DFT results

crystal & symmetry & experiment & functional & IR intensity of the strongest mode (HSE06) [km/mol per formula unit] & volume-normalised total infrared band strength at the HSE06 level [km/mol per Å³] & fraction of the total IR intensity in the strongest line (HSE06) [%] & frequency of the highest optical mode at Γ calculated with the HSE06 hybrid functional, neglecting LO–TO splitting [cm-1] \\
\hline
NiWO4 & No. 13 & highest zone-centre phonon = 890 cm⁻¹ (wolframite, monoclinic P2/c, powder, Raman spectroscopy) & HSE & 1429 & 97.12 & 23 & 915 \\